DFT results

According to HSE06, double perovskite Pr₂MgIrO₆ (remark: 4f moments left out) has a sizes of the largest moments within atomic spheres (Ir) of 0.51 μB.

At the HSE06 level, Na₂CeSnCl₈ (P2/m) shows a sizes of the largest moments within atomic spheres (Ce) of 0.98 μB, a sizes of the largest moments within atomic spheres (Sn) of 0.25 μB and a sizes of the largest moments within atomic spheres (Cl) of 0.14 μB.

According to HSE06, Rb₃CoF₆ (P-1) has a sizes of the largest moments within atomic spheres (Co) of 3.21 μB and a sizes of the largest moments within atomic spheres (F) of 0.11 μB.

At the HSE06 level, Ni3B7O13I (F-43c) shows a sizes of the largest moments within atomic spheres (Ni) of 1.70 μB.

At the HSE06 level, SrNi₂O₄ (P2₁/m) shows a sizes of the largest moments within atomic spheres (Ni) of 0.88 μB.

At the HSE06 level, CaCoO₃ (P-1) shows a sizes of the largest moments within atomic spheres (Co) of 0.97 μB.

According to HSE06, KFeAs₂O₇ (P-1) has a sizes of the largest moments within atomic spheres (Fe) of 4.11 μB.

At the HSE06 level, TlCuBr₅ (C2/c) shows a sizes of the largest moments within atomic spheres (Cu) of 0.50 μB.

At the HSE06 level, Cs7Co4F15 (P21/c) shows a sizes of the largest moments within atomic spheres (Co) of 2.62 μB.

At the HSE06 level, Co₂ScSbO₆ (R3) shows a sizes of the largest moments within atomic spheres (Co) of 2.59 μB.

According to HSE06, Sr₃Fe₂O₅ (Immm) has a sizes of the largest moments within atomic spheres (Fe) of 3.41 μB. Experimentally, Sr3Fe2O5 (Immm) has an ordered moment of 2.76 μB (for Fe, at 1.4 K, by neutron diffraction, on a powder).

At the HSE06 level, Ca₂MnAsO₆ (P2₁/m) shows a sizes of the largest moments within atomic spheres (Mn) of 3.25 μB.

At the HSE06 level, CrVO₃ (P1) shows a sizes of the largest moments within atomic spheres (Cr) of 2.43 μB and a sizes of the largest moments within atomic spheres (V) of 1.51 μB.

According to HSE06, RbK2ZnF6 (P21/c) has a sizes of the largest moments within atomic spheres (Zn) of 0.32 μB and a sizes of the largest moments within atomic spheres (F) of 0.20 μB.

At the HSE06 level, NaMnAs₂O₇ (C2) shows a sizes of the largest moments within atomic spheres (Mn) of 3.34 μB.

At the HSE06 level, CoClF2 (P-1) shows a sizes of the largest moments within atomic spheres (Co) of 2.65 μB.